{"compound": "orthorhombic copper germanium selenide (Cu2GeSe3)", "space_group": "Cmc21", "system": "(110) surface, 11.7 Å film", "observed": "bulk Cu2GeSe3 (Imm2): band gap 0.78 eV", "method": "DFT-HSE06", "computed band gap [eV]": 1.45}
{"compound": "tetragonal Sr2Pd3Ge4Si", "space_group": "P-4m2", "method": "DFT-r2SCAN", "volume [Å³/atom]": 19.8}
{"compound": "tetragonal MgZrZn", "space_group": "P4mm", "method": "DFT-r2SCAN", "nearest neighbours (Mg–Zn) [Å]": 2.80, "nearest neighbours (Zr–Zn) [Å]": 2.87, "nearest neighbours (Mg–Mg) [Å]": 3.13}
{"compound": "tetragonal Cd5S3Te2", "space_group": "I-4m2", "method": "PET-OMAD-S+D3(BJ) (machine-learned potential)", "remark": "without LO-TO splitting", "highest zone-center phonon frequency [cm-1]": 284}
{"compound": "HfAlB4", "space_group": "Immm", "method": "DFT-r2SCAN", "plasma frequency [eV]": 5.80, "rms Fermi velocity [×10⁵ m/s]": 8.38, "resistivity times mean free path [×10⁻¹⁶ Ω m²]": 13.1, "lowest plasma frequency [eV]": 4.36, "highest plasma frequency [eV]": 7.01, "resistivity times mean free path along best axis [×10⁻¹⁶ Ω m²]": 10.0}
{"compound": "triclinic C6H14CuN4O12", "space_group": "P-1", "method": "r²SCAN+rVV10", "elastic constant (C11) [GPa]": 56.0, "elastic constant (C12) [GPa]": 26.7, "elastic constant (C13) [GPa]": 24.0, "elastic constant (C22) [GPa]": 28.3, "elastic constant (C23) [GPa]": 20.2, "elastic constant (C33) [GPa]": 75.8}
{"compound": "anatase TiO2", "space_group": "I41/amd", "system": "Ta on Ti's site", "method": "DFT-HSE06", "remark": "further charges may be stable", "transition level below conduction band (+1/0) [eV]": 0.00}
{"compound": "YPdPtAl", "space_group": "P-6m2", "method": "DFT-r2SCAN", "permittivity at 633 nm (ε1)": -7.0, "permittivity at 633 nm (ε2)": 8.6}